permingeatite (Cu3SbSe4): calculated and measured properties

Thermal expansion at 300 K
- calculated, r2SCAN, quasi-harmonic to first order: 11 10⁻⁶/K
- calculated, r2SCAN: 11 10⁻⁶/K
- measured: 12.4 10⁻⁶/K (300 K)

Shear modulus
- calculated, PBE: 20.4 GPa
- calculated, PBEsol: 21.6 GPa
- calculated, OFR2: 21.9 GPa
- calculated, r2SCAN: 23.8 GPa
- calculated, optB86b-vdW: 19.1 GPa
- calculated, vdW-DF2: 15.6 GPa
- calculated, revPBE+D3: 19.3 GPa
- calculated, r2SCANh: 27 GPa
- calculated, r2SCAN+D3: 23.8 GPa
- calculated, PBE0: 26 GPa
- calculated, r2SCAN+D4: 23.8 GPa
- calculated, LDA: 23.2 GPa
- calculated, HSE06: 26.4 GPa
- calculated, rVV10: 18 GPa
- measured: 19 GPa (298 K)

Mean speed of sound
- calculated, r2SCAN: 2.28 km/s
- calculated, r2SCAN+rVV10: 2.22 km/s
- measured: 2.256 km/s (polycrystal, 96.6% dense, 295 K, from measured longitudinal and transverse sound velocities)

Debye temperature
- calculated, r2SCAN+rVV10, from the elastic constants: 235 K
- calculated, r2SCAN: 240 K
- measured: 238 K (polycrystal, 96.6% dense, from elastic constants, from sound velocities measured at room temperature)

Volume
- calculated, MACE-MPA-0 (machine-learned potential): 23.61 Å³/atom
- calculated, SCAN: 22.49 Å³/atom
- calculated, LDA: 21.41 Å³/atom
- calculated, r2SCAN+SOC: 22.64 Å³/atom
- calculated, PBEsol: 22.13 Å³/atom
- calculated, PBE: 23.4 Å³/atom
- calculated, vdW-DF3-opt1: 22.38 Å³/atom
- calculated, HSE06: 22.94 Å³/atom
- calculated, vdW-DF3-opt2: 22.89 Å³/atom
- calculated, the RPA on the volume (on r2SCAN's orbitals): 22.43 Å³/atom
- calculated, PBE0: 22.89 Å³/atom
- calculated, MS-PBEl: 22.85 Å³/atom
- calculated, RPBE: 24.32 Å³/atom
- calculated, r2SCAN: 22.63 Å³/atom
- measured: 22.59 Å³/atom (diffraction)

Young's modulus
- calculated, LDA: 63.3 GPa
- calculated, optB88-vdW: 50.5 GPa
- calculated, r2SCAN+rVV10: 62.8 GPa
- calculated, vdW-DF2: 42 GPa
- calculated, r2SCAN+D4: 63.8 GPa
- calculated, PBE0: 68.2 GPa
- calculated, r2SCAN: 63 GPa
- calculated, PBEsol: 58.6 GPa
- calculated, PBE: 54.7 GPa
- calculated, optB86b-vdW: 51.9 GPa
- calculated, MS2: 59.1 GPa
- calculated, SCAN: 62.4 GPa
- calculated, BLYP: 50.5 GPa
- calculated, HSE06: 68.9 GPa
- measured: 53 GPa (298 K)

Formation energy
- calculated, PET-OMAD-S (machine-learned potential): -0.157 eV/atom
- calculated, optB86b-vdW: -0.145 eV/atom
- calculated, BEEF-vdW: -0.176 eV/atom
- calculated, PBE: -0.181 eV/atom
- calculated, AM05: -0.154 eV/atom
- calculated, PBEsol: -0.154 eV/atom
- calculated, LAK: -0.273 eV/atom
- calculated, vdW-DF3-opt2: -0.153 eV/atom
- calculated, r2SCAN, corrected for spin-orbit coupling: -0.231 eV/atom
- calculated, BLYP: -0.219 eV/atom
- calculated, r2SCANh: -0.271 eV/atom
- calculated, LDA: -0.157 eV/atom
- calculated, OFR2: -0.193 eV/atom
- calculated, r2SCAN: -0.233 eV/atom
- measured: -178.6 kJ/mol, or -0.2314 eV/atom (formation enthalpy, powder, 298 K, EMF)
- measured: -178 kJ/mol, or -0.231 eV per atom (formation enthalpy, at 298 K, by electromotive force measurements)

Band gap
- calculated, GLLB-SC, on the r2SCAN structure: 0.00 eV
- calculated, PBEsol: 0.00 eV
- calculated, OFR2: 0.00 eV
- calculated, optB88-vdW: 0.00 eV
- calculated, PBE: 0.00 eV
- calculated, r2SCAN with spin-orbit coupling, on the HSE06 structure: 0.00 eV
- calculated, PBE0: 0.89 eV
- calculated, revPBE+D3: 0.00 eV
- calculated, HSE06: 0.00 eV
- calculated, LDA: 0.00 eV
- calculated, MS2: 0.00 eV
- calculated, vdW-DF3-opt2: 0.00 eV
- calculated, SCAN: 0.00 eV
- calculated, r2SCAN: 0.00 eV
- measured: 0.3 eV (stannite type, 298 K)

Heat capacity at 300 K
- calculated, r2SCAN: 196 J/(K mol Cu3SbSe4)
- calculated, r2SCAN, quasi-harmonic to first order, at constant pressure, with the electrons' part, if any: 196 J/(K mol Cu3SbSe4)
- measured: 201 J/(mol K) (heat capacity, 298 K)

Transverse speed of sound
- calculated, r2SCAN: 2.03 km/s
- calculated, r2SCAN+rVV10, from the elastic constants: 2 km/s
- measured: 1.8 km/s (298 K, ultrasound)
- measured: 2.01 km/s (at room temperature, on a polycrystal of 96.6% density)
- measured: 2.012 km/s (polycrystal, 96.6% dense, 295 K, sound velocity measurement)